Computed values

Formula & Space group & System & Theory & Remark & Result & experiment \\
\hline
EuPS3 & P21/c & - & r2SCAN & - & high-frequency edge of the phonon DOS 613 cm^-1; zone-center wavenumber ν$_{LO}$ of the highest longitudinal mode 613 cm^-1; ⟨ω$_{ph}$⟩ 240 cm^-1; θ$_D$ (from mean phonon frequency) 460 K; largest frequency gap in the phonon band structure 104 cm^-1; zero-point energy correction 44.6 meV atom⁻¹ & - \\
IrZn$_2$CuO$_6$ & P2$_1$/c, no. 14 & 193Ir Mössbauer spectroscopy & r2SCAN & - & Ir isomer shift relative to Ir metal 0.54 mm/s & - \\
Al$_3$Nb$_2$ & Cmcm, no. 63 & - & r2SCAN & - & D$_{calc}$ 5.410 g/cc; mean NN distance 2.653 Å; unit cell dimension a 2.867 Å; lattice constant b 25.81 Å; c-axis lattice parameter 4.426 Å; average Al-site bond length (first coordination sphere) 2.572 Å & - \\
HfMo$_2$(110)/NaInSe$_2$(01$\bar{1}$2) & - & - & r2SCAN+rVV10 & this method failed a lab check: work of separation & work per unit area to separate the interface into two free surfaces 2.48 J/m2 & - \\
FeB-structured titanium monosilicide (110) with a CuZn(110) overlayer & - & - & r2SCAN+rVV10 & - & reversible work per unit area to separate the interface into two free surfaces 2.44 J/m2; work of adhesion W$_{ad}$ (at most 2γ_metal) 2.44 J/m2; Young contact angle θ$_Y$ 59 °; equilibrium interface separation d$_{eq}$ 1.77 Å & - \\
Cs2CrP3O10 & P21/c & - & r2SCAN+U & - & shortest P–O bond length 1.47 Å; shortest Cr–O bond length 1.96 Å; shortest Cs–O bond length 2.99 Å & - \\
ZnCuCoZr$_2$ & P2$_1$/m, no. 11 & - & r2SCAN + SOC & - & Co orbital moment for magnetization along the b axis 0.041 Bohr magnetons & - \\
CoRu2Au & P4/mmm & - & r2SCAN-L & - & density of states N(E) averaged over approximately E$_F$ ± 0.2 eV 1.376 states/eV per atom; mean Fermi speed 2.859 10⁵ m/s; spin polarization around the Fermi energy -14.39 %; largest atomic spin magnetic moment 1.187 Bohr magnetons & - \\
interface between Ru$_2$B$_3$ and gallium nitride (0001) & - & - & r2SCAN & - & specific interface energy γ$_i$ 1.88 J/m2 & - \\
ScY$_3$P$_4$ & Cmmm, no. 65 & - & r2SCAN & - & CIE 1976 lightness 67; redness (a*) 0.00; b* value 1; C* 1 & - \\
BeGd$_2$EuO$_5$ & P2$_1$/c, no. 14 & - & r2SCAN & - & V/N 12.0 Å3/atom & volume 12.01 Å³/atom (diffraction) \\
Ag$_2$ScY & Fm$\bar{3}$m, no. 225 & - & r2SCAN & - & real part of the relative permittivity at 633 nm -4.5; imaginary part of the dielectric function at 633 nm 7.1 & - \\